## Sr2PdPtZn [Imm2]
r²SCAN results
imaginary part of the dielectric constant due to interband transitions at 3 eV: 7.2
imaginary part of the dielectric constant due to interband transitions at 5 eV: 4.7

## Zr5Ti7O24 [Pc], interstitial Ti
HSE results
E(4+/2+) - E_VBM: 3.58 eV
E_CBM - E(4+/2+): 1.26 eV
E(2+/+) - E_VBM: 4.01 eV
E_CBM - E(2+/+): 0.83 eV

## Bi₆NpO₁₂ [R3̄, #148]
r²SCAN results
computed direct band gap: 2.13 eV
computed energy gap including spin-orbit interaction: 1.85 eV

## La5IrAu2 [Pbam]
r²SCAN results
formation energy: -0.73 eV/atom

## YNi₂Si₂ [I4/mmm, #139]
r²SCAN results
SC gap: 0.039 meV
London penetration depth λ_L: 46 nm
coherence length: 1800 nm
renormalized Sommerfeld coefficient γ_0(1 + λ_ep): 11 mJ/(K² mol of formula units)
D(E_F) including both spins: 0.65 per eV per atom
plasma frequency: 5.1 eV

## Y5Ge3O [P63/mcm]
r²SCAN results
average interband ε₂ between 800 and 2500 nm: 18

## beta-As2Te3 [R-3m], -4.5% uniaxial strain along [0001]
r2SCAN+D3(BJ) results
lowest ω_opt(Γ) (< 0 if imaginary): -49.41 cm⁻¹

## β-Al1.5Ga0.5O3/β-Al1.25In0.5Ga0.25O3 on β-Al0.75Ga1.25O3(001)
a dielectric-dependent hybrid + spin-orbit coupling results
CBO (β-Al₁.₂₅In₀.₅Ga₀.₂₅O₃ − β-Al₁.₅Ga₀.₅O₃): -0.929 eV
computed band gap of β-Al₁.₅Ga₀.₅O₃: 6.831 eV
computed band gap of β-Al₁.₂₅In₀.₅Ga₀.₂₅O₃: 5.601 eV

## Cd₃ZnTe₄ [Amm2, #38], -1.5% strain applied along the [100] axis
PET-OMat-S+D3(BJ) (machine-learned potential) results
lowest ω_opt(Γ) (< 0 if imaginary): 17.44 cm⁻¹

## RbBS₃ [P2₁/c, #14]
r²SCAN results
F_vib(50 K): 54 meV atom⁻¹
F_vib(100 K): 49 meV atom⁻¹
F_vib(200 K): 32 meV atom⁻¹
F_vib(298 K): 7 meV atom⁻¹
F_vib(600 K): -110 meV atom⁻¹
F_vib(1000 K): -320 meV atom⁻¹

## (NH₄)₂C₈O₄F₄ [C2/m, #12]
r2SCAN+rVV10 results
energy above hull (E_hull): 203 meV atom⁻¹
crystal binding energy relative to isolated atoms: 4.81 eV/atom
ρ_calc: 1.98 g/cm^3

## K(110) on GaN(10−10) (wurtzite structure)
r2SCAN+rVV10 results
interfacial separation: 2.05 Å

## Lu₃Ga₅O₁₂ garnet
HSE results
computed electronic band gap: 5.21 eV
experiment: optical gap = 5.53 eV (295 K, absorption onset)

## Pd2Au16In9 [I4mm], close pair
GGA-PBEsol results
N(E) within ~0.4 eV of E_F: 0.326 states/eV per atom
pair association energy (negative favors association): -0.004 eV

## InGaPSb [Pmm2, #25]
CHGNet 0.3.0 (machine-learned potential) results
remark: doubtful: it relaxed to a cell whose proportions differ from the given one's by over 8%
volume per atom: 27.3 Å^3/atom

## C₁₄H₁₄Cl₂N₂OZn [P1̄, #2]
HSE results
computed direct band gap: 2.67 eV
computed energy gap including spin-orbit interaction: 2.65 eV

## Eu₂ScSbO₆ [Fm3̄m, #225]
HSE results
computed electronic band gap: 2.97 eV

## Co₅Zn₂GeB₂ [P4/mbm, #127]
r²SCAN results
volume per atom: 10.1 Å^3/atom

## LaZn₃Ga₄ [P4/mmm, #123]
r²SCAN results
formation energy: -0.36 eV/atom

## TlRu₂O₈ [C2/m, #12]
HSE results
maximum absolute site-projected moment within Ru spheres: 0.21 μ_B

## AgCoPO₄ [I4̄, #82]
r2SCAN+U results
m*_DOS (electrons): 0.50 m0
N_c at 300 K: 8.8e+18 per cm³
energy of the next same-spin conduction band above the lowest conduction band: 1.27 eV
m_h*: 3.2 m0
density-of-states mass m_d* for holes: 2.7 m0
N_v at 300 K: 1.1e+20 per cm³

## BaErCuSe3 [Cmcm]
r2SCAN+rVV10 results
B/G: 1.79
speed of sound (longitudinal): 3.79 km s⁻¹
transverse speed of sound: 2.15 km s⁻¹
Debye velocity: 2.39 km s⁻¹
T_D: 243 K
κ_min: 0.53 W/m·K

## hexagonal FeGe [P6/mmm], +2.4% uniaxial strain along [11-20], other dimensions held
AM05 results
net magnetization: 0.63 μB/atom
experiment: unstrained FeGe (cubic B20, P213): saturation moment per atom = 0.5 μB

## VMoS₄F [C2/m, #12]
r2SCAN+rVV10 results
ρ_calc: 3.80 g/cm^3
formation energy with respect to competing phases: 84 meV atom⁻¹
crystal binding energy relative to isolated atoms: 4.73 eV/atom
electronic density of states at the Fermi level N(E_F): 0.13 per eV per atom